Formation energy, by material and method

CoSb3 (Im-3)
- experiment: -66 kJ/mol, or -0.17 eV/atom (formation enthalpy, 298 K, thermochemical tables)
- experiment: -15 kcal/mol, or -0.163 eV/atom (formation enthalpy, 298 K)
- calculated, revPBE: -0.157 eV/atom
- calculated, HSE06: -0.125 eV/atom
- calculated, PBE: -0.179 eV/atom
- calculated, PBEsol: -0.223 eV/atom
- calculated, LDA: -0.246 eV/atom
- calculated, revPBE+D3: -0.212 eV/atom
- calculated, r2SCAN: -0.142 eV/atom
- calculated, PBE0: -0.139 eV/atom

chopinite Mg3(PO4)2
- experiment: -3780 kJ/mol, or -3.014 eV/atom (formation enthalpy, powder, 298 K, tabulated thermochemical value)
- calculated, r2SCAN: -2.854 eV/atom
- calculated, HSE06: -2.74 eV/atom

PtF4 (Fdd2)
- experiment: -681.2 kJ/mol, or -1.412 eV per atom (formation enthalpy, at 298 K, by solution calorimetry)
- calculated, r2SCAN+rVV10: -1.458 eV/atom
- calculated, r2SCAN: -1.44 eV/atom
- calculated, SevenNet-l3i5 (machine-learned potential): -1.265 eV/atom
- calculated, PBE: -1.248 eV/atom
- calculated, SevenNet-l3i5+D3(BJ) (machine-learned potential): -1.221 eV/atom

GdH2 (Fm-3m)
- experiment: -45.5 kcal/mol, or -0.658 eV/atom (formation enthalpy, 298 K)
- experiment: -46.9 kcal/mol, or -0.678 eV/atom (formation enthalpy, from dissociation pressures)
- experiment: -196.2 kJ/mol, or -0.6778 eV/atom (formation enthalpy, single crystal, 298 K)
- experiment: -196 kJ/mol, or -0.677 eV/atom (formation enthalpy)
- calculated, PBE: -0.668 eV/atom
- calculated, r2SCAN: -0.742 eV/atom